DFT results

Calculations on Mo2Co3Ir3 (Amm2) with r²SCAN yield an E_f of -0.14 eV atom⁻¹.

With HSE06, we obtain for Li₃CoH₆ (C2/m) a theoretical minimum direct energy gap of 4.95 eV.

Calculations on wurtzite CdS (P63mc) (on the r2SCAN+rVV10 structure) with evGW0 yield a theoretical band gap of 2.63 eV. In experiments on it, the band gap is 2.44 eV (hexagonal (wurtzite), powder, UV-Vis diffuse reflectance).

With r2SCAN+rVV10, we obtain for BaAl2SnS6 (C2/c) a V_zz at the Ba nucleus of 7.49 ×10²¹ V/m², a η of the EFG at Ba of 0.02, a magnitude of C_Q(Ba) of 42.8 MHz, a highest Ba NQR frequency of 21.4 MHz, a V_zz at the Al nucleus of 0.58 ×10²¹ V/m² and a η of the EFG at Al of 0.61.

Calculations on TiZn₃Ga₃ (R3̄m) with r²SCAN yield a bulk elastic modulus of 92 GPa.

Calculations on NaFe₃Cl₁₂ (R3c) with r2SCAN+U+rVV10 yield an E_f of -0.89 eV atom⁻¹.

With r²SCAN, we obtain for La2IrPt3Ga4 (P-4m2) a perceptual lightness L* of 77, a colour parameter a* of -1, a b* of 3 and a CIELAB chroma of 3.

With AM05, we obtain for LiCu₂Si (Fm3̄m) a density of states within about 0.2 eV of the Fermi energy of 0.221 states/eV per atom and an average electron speed at the Fermi level of 10.71 10⁵ m/s.

With PET-MAD-S 1.6 (machine-learned potential), we obtain for MgGa2SnN4 (Pmm2) a volume per atom of 12.7 Å³ per atom.

Calculations on Ba₂Zn₂SnAs₄ (C2/m) with r2SCAN+rVV10 yield a V_zz at the Ba nucleus of -0.93 ×10²¹ V/m², a η of the EFG at Ba of 0.40, a magnitude of C_Q(Ba) of 5.31 MHz, a highest Ba NQR frequency of 2.72 MHz, a V_zz at the Zn nucleus of 4.07 ×10²¹ V/m² and a η of the EFG at Zn of 0.63.

Calculations on Sc₂Co₂Al (Immm) with PBEsol yield a min. optical phonon freq. at Γ (imag. as negative) of 143.1 cm-1.

Calculations on Gd₂HfO₅ (Cmcm) (at 600 K) with r²SCAN yield a κ_lat of 4.5 W m⁻¹ K⁻¹, a lattice thermal conductivity without isotope scattering of 4.5 W m⁻¹ K⁻¹, a lattice contribution to the thermal conductivity with 100 nm grains of 3.4 W m⁻¹ K⁻¹, a thermal diffusivity of the lattice of 1.8 mm²/s, a constant-volume heat capacity of 2.43 MJ/(m³ K) and a heat-capacity-weighted anharmonic phonon linewidth as a percentage of frequency of 4.3.

With r2SCAN+rVV10, we obtain for TlYbSe₂ (R3̄m) an elastic modulus c11 of 79.7 GPa, an elastic modulus c12 of 22.5 GPa, an elastic modulus c13 of 31.0 GPa, an elastic modulus c33 of 70.7 GPa, an elastic modulus c44 of 27.1 GPa and an elastic modulus c14 of 11.3 GPa.

Calculations on Zr10Ga3Bi3 (P-62m) with r²SCAN yield a bulk elastic modulus of 111 GPa.

With r2SCAN + spin-orbit coupling, we obtain for p-type carriers in ZrC₅H₅Br₃ (P1̄) a thermopower at 900 K for a doping level of 1e+18 cm⁻³ of 734 μV/K, a thermopower at 900 K for a doping level of 1e+19 cm⁻³ of 536 μV/K, a thermopower at 900 K for a doping level of 1e+20 cm⁻³ of 337 μV/K and a thermopower at 900 K for a doping level of 1e+21 cm⁻³ of 140 μV/K.

Calculations on S on O's site in Cd2P6O17 (P21/c) (site 4e at 0.45 0.64 0.58, in the growth that favours it most) with r2SCAN with HSE06 band edges (remark: By its imaginary polar vibration the perfect crystal would distort at 0 K, and these numbers are for the undistorted form) yield a formation energy with the Fermi level at midgap of 0.21 eV.